* rhombohedral RbTbS2 (R-3m, rhombohedral): hybrid DFT (HSE06) (remark: 4f levels left out) theoretical Eg (direct) 3.87 eV
* triclinic C32H36Cl2N4O4Ru (P-1, triclinic): r²SCAN+rVV10 theoretical Eg (direct) 1.05 eV
* tetragonal Li4OsO5 (I4/m, tetragonal): hybrid DFT (HSE06) theoretical Eg (direct) 1.84 eV
* tetragonal GdMnON (P4/nmm, tetragonal): hybrid DFT (HSE06) theoretical Eg (direct) 0.44 eV
* Cs2Ba3(P2O7)2 (P212121), on the r2SCAN structure: CAM-B3LYP theoretical Eg (direct) 9.67 eV
* orthorhombic Ba2CuF6 (Cmce, orthorhombic): hybrid DFT (HSE06) theoretical Eg (direct) 4.75 eV
* PbInCl3 (R-3): hybrid DFT (HSE06) theoretical Eg (direct) 3.26 eV, theoretical fundamental gap including spin–orbit effects 2.61 eV, theoretical minimum direct band gap with spin-orbit coupling 2.84 eV
* rhombohedral CaYbPI (R3m, rhombohedral): hybrid DFT (HSE06) theoretical Eg (direct) 1.48 eV, theoretical fundamental gap including spin–orbit effects 0.86 eV, theoretical minimum direct band gap with spin-orbit coupling 0.93 eV
* orthorhombic Na2PtSe2 (Cmc2_1, orthorhombic): hybrid DFT (HSE06) theoretical Eg (direct) 2.40 eV, theoretical fundamental gap including spin–orbit effects 1.82 eV, theoretical minimum direct band gap with spin-orbit coupling 2.28 eV
* SrMnGeO5 (Cmce): r²SCAN+U theoretical Eg (direct) 2.47 eV
* monoclinic SrMo2O4(PO4)2 (P2_1/c, monoclinic): hybrid DFT (HSE06) theoretical Eg (direct) 4.49 eV, theoretical fundamental gap including spin–orbit effects 4.40 eV
* Si2ON2 (Cmc21): PBE+D3 theoretical Eg (direct) 5.10 eV
* monoclinic Rb7Li5Cd3Mn2Fe2S14 (Cm, monoclinic): hybrid DFT (HSE06) theoretical Eg (direct) 2.07 eV
* rhombohedral Ge2Te3 (R-3, rhombohedral): hybrid DFT (HSE06) theoretical Eg (direct) 1.90 eV, theoretical fundamental gap including spin–orbit effects 1.64 eV, calculated density 4.58 g/cm3, E_hull (compound itself excluded from the hull) 10 meV/atom
* triclinic RbBa2CrCl8 (P-1, triclinic): hybrid DFT (HSE06) theoretical Eg (direct) 3.46 eV
* rhombohedral aluminum fluoride: GW (G0W0@r²SCAN) theoretical Eg (direct) 13.74 eV, quasi-particle pole strength at the valence band top 0.84, CBM quasiparticle weight Z 0.91; vs experimental value: band gap = 11.0 eV (approximate value)
* monoclinic Cs3PuO4(OH)2·3H2O (C2/c, monoclinic): DFT (r2SCAN) theoretical Eg (direct) 2.37 eV, theoretical fundamental gap including spin–orbit effects 1.90 eV
* monoclinic antimony pentoxide (Sb2O5) (C2/c, monoclinic): DFT (PBEsol) theoretical Eg (direct) 0.75 eV
* monoclinic Cd2ZnPSCl (Cc, monoclinic): hybrid DFT (HSE06) theoretical Eg (direct) 2.09 eV
* trigonal MgPtMoO6 (P312, trigonal): hybrid DFT (HSE06) theoretical Eg (direct) 2.67 eV
* orthorhombic Ca2NbO4 (Pbam, orthorhombic): hybrid DFT (HSE06) theoretical Eg (direct) 2.15 eV
* MgNiSiO4 (Pnma): hybrid DFT (HSE06) theoretical Eg (direct) 5.34 eV
* tetragonal CsNa2NbO4 (I-42m, tetragonal): hybrid DFT (HSE06) theoretical Eg (direct) 5.47 eV, theoretical fundamental gap including spin–orbit effects 5.43 eV
* orthorhombic silver sulfate (Fddd, orthorhombic): hybrid DFT (HSE06) theoretical Eg (direct) 3.29 eV, theoretical fundamental gap including spin–orbit effects 2.99 eV; vs experimental value: band gap = 3.86 eV (orthorhombic, powder, 300 K, UV-vis-NIR diffuse reflectance)
* orthorhombic NaGeSbO5 (Pna2_1, orthorhombic): hybrid DFT (HSE06) theoretical Eg (direct) 4.46 eV, theoretical fundamental gap including spin–orbit effects 4.46 eV, theoretical minimum direct band gap with spin-orbit coupling 4.46 eV
* alpha-germanium selenide (Pnma, orthorhombic), on the r2SCAN+rVV10 structure: G0W0@r²SCAN theoretical Eg (direct) 1.54 eV; vs experimental value: smallest direct gap = 1.15 eV (single crystal, room-temperature absorption)
* cubic KAg3Zn2Cl8 (P-43m, cubic): hybrid DFT (HSE06) theoretical Eg (direct) 3.70 eV
* Al2TiCl8 (C2/c): r²SCAN+U+rVV10 theoretical Eg (direct) 2.44 eV
* cooperite (platinum(II) sulfide): hybrid DFT (HSE06) theoretical Eg (direct) 1.76 eV, theoretical fundamental gap including spin–orbit effects 1.48 eV; vs experimental value: band gap = 0.64 eV (thermal gap)
* rhombohedral CuCdScO3 (R3m, rhombohedral): hybrid DFT (HSE06) theoretical Eg (direct) 2.74 eV
* tetragonal La3CrN5 (I4/mcm, tetragonal): GW (G0W0@r²SCAN) theoretical Eg (direct) 1.19 eV, quasi-particle pole strength at the valence band top 0.73, CBM quasiparticle weight Z 0.77, theoretical fundamental gap including spin–orbit effects 1.12 eV, theoretical minimum direct band gap with spin-orbit coupling 1.14 eV
* trigonal KPbAsF6 (P3, trigonal): hybrid DFT (HSE06) theoretical Eg (direct) 6.68 eV, theoretical fundamental gap including spin–orbit effects 5.52 eV, theoretical minimum direct band gap with spin-orbit coupling 6.23 eV